{"formula": "MgBiNaBr6", "sg": "No. 163", "xc": "r2SCAN+rVV10 shifted to the HSE06 gap", "photon energy at which the direct absorption coefficient reaches 1 μm⁻¹ [eV]": 4.47, "calculated blueshift of the absorption onset from the bandgap [eV]": 0.25, "photon energy at which the direct absorption coefficient reaches 10 μm⁻¹ [eV]": 4.51, "direct-transition absorption coefficient α(589 nm) [per μm]": 0.00, "η_max of an ideal 0.5 μm thick solar cell (direct transitions only) [%]": 0.0}
{"formula": "CaSr2I6", "sg": "No. 12", "xc": "r2SCAN+rVV10", "exfoliation energy per unit area [meV Å⁻²]": 9.4, "energy per atom required to isolate a layer from the bulk [meV atom⁻¹]": 59, "monolayer ionization potential [eV]": 7.15}
{"formula": "Cr4O9P2", "sg": "No. 14", "xc": "r2SCAN+U", "effective electron mass at 14° to the [101] direction [m0]": 23}
{"formula": "CaMgBr4", "sg": "P2/m", "xc": "r2SCAN+rVV10", "effective electron mass in the b direction [m0]": 0.33, "m_n* at 10° to the bc-plane normal [m0]": 0.38, "m_e* (10° from [001]) [m0]": 0.55}
{"formula": "IrRhNiNb", "sg": "No. 47", "xc": "DFT (r2SCAN)", "volume-normalised absorption cross-section of a small spherical particle in water over 400–700 nm [μm²/μm³]": 6.5, "volume-normalised absorption cross-section of a small spherical particle in water over 700–1350 nm [μm²/μm³]": 2.2}
{"formula": "Mg2PtGa8", "sg": "P4/mmm", "xc": "DFT (r2SCAN)", "formation energy from the elements [eV/atom]": -0.2}
{"formula": "BiGa5Zn", "sg": "No. 123", "xc": "DFT (r2SCAN)", "bandwidth of hyperbolic dispersion [eV]": 0.00, "average imaginary part of the interband relative permittivity (800–2500 nm)": 95}
{"formula": "CuAu4", "sg": "No. 12", "case": "neutral vacancy on the copper sublattice, 30-site supercell", "xc": "DFT (r2SCAN)", "mean outward displacement of first-shell atoms from the defect site [Å]": -0.013, "largest host-atom relaxation distance [Å]": 0.046}
{"formula": "MgCu2O4", "sg": "No. 88", "case": "oxygen self-interstitial, reservoirs: phases into which the host would decompose", "xc": "r2SCAN with HSE06 band edges", "defect formation energy at the valence band maximum (q = +2) [eV]": 0.49, "defect formation energy at the valence band maximum (q = +1) [eV]": 1.16, "defect formation energy at the valence band maximum (q = 0) [eV]": 2.13}
{"formula": "trigonal BaMg2Sb2(0001) grown on tetragonal Ba2SnO4(001)", "xc": "r2SCAN+rVV10", "work of separation W_sep [J/m²]": 0.99, "smallest cross-interface atomic separation [Å]": 1.95, "interfacial dipole energy [eV]": 2.60}
{"formula": "K8Cs3SbTe4", "sg": "No. 87", "xc": "r2SCAN+rVV10", "volume per atom [Å³/atom]": 46}
{"formula": "MoHfN2", "sg": "No. 149", "xc": "hybrid DFT (HSE06)", "electronic density of states near the Fermi level (within about 0.4 eV) [states/eV per atom]": 0.237}
{"formula": "cubic CaS(100) covered by ilmenite-type CaSnO3(10-14), fit 2", "xc": "r2SCAN+rVV10 with HSE06 band edges", "valence band offset (CaSnO3 relative to CaS) [eV]": -2.06, "conduction band offset (CaSnO3 relative to CaS) [eV]": -0.657}
{"formula": "CuLaSrGe3", "sg": "No. 69", "xc": "DFT (r2SCAN)", "real part of the relative permittivity at 633 nm": 7.4, "imaginary permittivity ε″ at 633 nm": 16}
{"formula": "orthorhombic Ta3N5(110) covered by columbite MgNb2O6(100)", "xc": "r2SCAN+rVV10 with HSE06 band edges", "valence band offset (MgNb2O6 relative to Ta3N5) [eV]": -1.91, "conduction band offset (MgNb2O6 relative to Ta3N5) [eV]": 1.04}
{"formula": "Mo3Ta2", "sg": "No. 139", "xc": "DFT (r2SCAN)", "calculated density [g/cm3]": 13.09, "energy above the lowest-energy combination of other phases [meV atom⁻¹]": 71, "E_coh [eV/atom]": 6.69, "D(E_F) [per eV per atom]": 0.50}
{"formula": "ZnSnBr6", "sg": "R-3", "xc": "DFT (r2SCAN)", "G_VRH [GPa]": 14.71, "E_VRH [GPa]": 37.39, "stiffness matrix element C11 [GPa]": 40.99, "stiffness matrix element C12 [GPa]": 13.35, "stiffness matrix element C13 [GPa]": 20.23}
{"formula": "Al2Rb2As2O7", "sg": "No. 164", "xc": "DFT (r2SCAN)", "volume per atom [Å³/atom]": 17}
{"formula": "V7Ti5", "sg": "No. 164", "xc": "DFT (r2SCAN)", "formation energy from the elements [eV/atom]": 0.1}
{"formula": "C22H12N6NiS4", "sg": "No. 2", "xc": "r2SCAN+rVV10", "K_0 [GPa]": 15}
{"formula": "2H-tungsten diselenide", "case": "pair made of phosphorus on the selenium site and rhenium on the tungsten site", "xc": "DFT (r2SCAN)", "remark": "the donor level of Re_W is probably too deep", "association energy (energy cost of separating the pair) for P_Se′ + Re_W^• → (P_Se-Re_W)^× [eV]": 0.61}
{"formula": "AlWCo2", "sg": "No. 123", "xc": "r2SCAN with spin–orbit coupling", "magnetocrystalline anisotropy coefficient [MJ/m³]": 1.16, "magnetocrystalline energy [meV per magnetic atom]": 0.18}
{"formula": "thulium formate", "sg": "No. 160", "xc": "DFT (r2SCAN)", "zz component of the H electric-field-gradient tensor in its principal axis system [×10²¹ V/m²]": 2.38, "η of the EFG at H": 0.06, "unsigned quadrupole coupling constant (QCC) of H [MHz]": 0.164, "highest ν_NQR(H) [MHz]": 0.126, "zz component of the C electric-field-gradient tensor in its principal axis system [×10²¹ V/m²]": 4.55, "η of the EFG at C": 0.68}
{"formula": "GaPt5Ti", "sg": "No. 123", "xc": "DFT (r2SCAN)", "shear elastic modulus [GPa]": 97.8, "modulus of elasticity [GPa]": 255, "Poisson coefficient": 0.30, "calculated density [g/cm3]": 16.5, "bulk modulus B [GPa]": 216, "A^U": 0.30}
{"formula": "CsDyS2", "sg": "R-3m", "case": "at 300 K", "xc": "r2SCAN+rVV10", "κ_L along a in a single 100 nm grain [W/(m·K)]": 3.4, "intragrain lattice thermal conductivity along b for a grain size of 100 nm [W/(m·K)]": 3.4, "c-axis lattice thermal conductivity of a single 100 nm grain [W/(m·K)]": 1.8}
{"formula": "Co3NiF8", "sg": "No. 1", "xc": "r2SCAN+U", "stiffness coefficient c11 [GPa]": 144, "stiffness coefficient c12 [GPa]": 61.0, "stiffness coefficient c13 [GPa]": 55.5, "stiffness coefficient c22 [GPa]": 116, "stiffness coefficient c23 [GPa]": 53.7, "stiffness coefficient c33 [GPa]": 170}
{"formula": "Co2BiF9", "sg": "No. 5", "xc": "r2SCAN+U", "Δa/a_0 in percent at a ΔV/V_0 of 1%": 0.56, "per cent change in b-axis length for a unit-cell volume change of 1 per cent": 0.47, "percent expansion of the c axis for 1% volume expansion": -0.03}
{"formula": "barium triselenide", "sg": "No. 113", "xc": "r2SCAN with spin–orbit coupling", "remark": "The undoped crystal's own electrons and holes change the coefficient by 10 μV/K or more up to 10¹⁸ per cm³ at 900 K, and the second set's often at heavier doping and lower temperature too. Those values hang on the gap, and on giving electrons and holes the same relaxation time. r2SCAN usually makes a gap too narrow. HSE06 gives these bands a gap of 1.85 eV", "thermoelectric power of the undoped crystal at 900 K with density-of-states scattering [uV/K]": -663}
{"formula": "La2Rh4NiPdB2", "sg": "I4/mmm", "case": "+3% uniaxial strain along [001]", "xc": "HISS", "frequency of the lowest Γ-point optical mode (negative values denote imaginary frequencies) [cm^-1]": 66.66}
{"formula": "WVTi", "sg": "No. 74", "xc": "DFT (r2SCAN)", "stiffness coefficient c11 [GPa]": 313, "stiffness coefficient c12 [GPa]": 153, "stiffness coefficient c13 [GPa]": 155, "stiffness coefficient c22 [GPa]": 233, "stiffness coefficient c23 [GPa]": 166, "stiffness coefficient c33 [GPa]": 252}
{"formula": "HfScLaCaO6", "sg": "No. 4", "xc": "a hybrid's calculation of manganese's light (HSE06 ΔSCF on r2SCAN+U's structure, scaled to measurement)", "emission energy E_em of Mn²⁺ [eV]": 1.96}
{"formula": "a-Si25As32Te43 (at.%)", "xc": "r2SCAN+rVV10", "remark": "a learned potential made the glass; this method failed its lab check; its conductivities tend to be low", "thermal conductivity (Allen-Feldman, 300 K) [W/(m·K)]": 0.128, "heat diffusivity at 300 K [mm²/s]": 0.105}